Computed values

[DFT-r2SCAN] α-diplatinum silicide: DOS within ~0.2 eV of EF = 0.236 states/eV per atom, ⟨vF⟩ = 11.19 10⁵ m/s
[DFT-r2SCAN] La4RuS3 [Pm-3m]: density = 6.11 g/cm^3, formation energy with respect to competing phases = 48 meV atom⁻¹, cohesive energy (E_coh) = 5.70 eV atom⁻¹, N(EF) = 0.70 per eV per atom
[DFT-r2SCAN] dithallium trioxide (Tl2O3) [Pbcn]: V/N = 14.0 Å³/atom; vs measured: Tl2O3 (Ia-3): volume = 14.61 Å³/atom (diffraction)
[DFT-PBEsol] ScYAl2O6 [P-3m1], (11-20)-plane biaxial strain: +1.6%: relative change in the (11-20) interplanar spacing = -1.470 %